First-principles data

Formula; Space group; Case; Method; Mean atomic volume [Å^3/atom]; expt.
Co2Si2Y; I4/mmm; -; SG4; 14; -
NiPdTi4; P4/mmm; -; hybrid DFT (HSE06); 15; -
B3Ca4LiN6; Im-3m; -; DFT (r2SCAN); 13; volume 12.86 Å³/atom (diffraction)
CsDyS2; R-3m; -; r2SCAN+rVV10; 29; -
As2GeMg2P2Si; C2; C2 ordering, 50% unlike pairs; hybrid DFT (HSE06); 23; -
AgF3Fr; I4/mcm; -; DFT (r2SCAN); 19; -
zirconyl oxalate; P-1; -; r2SCAN+rVV10; 12; -
AuCu4Ni; C2/m; -; DFT (r2SCAN); 12; -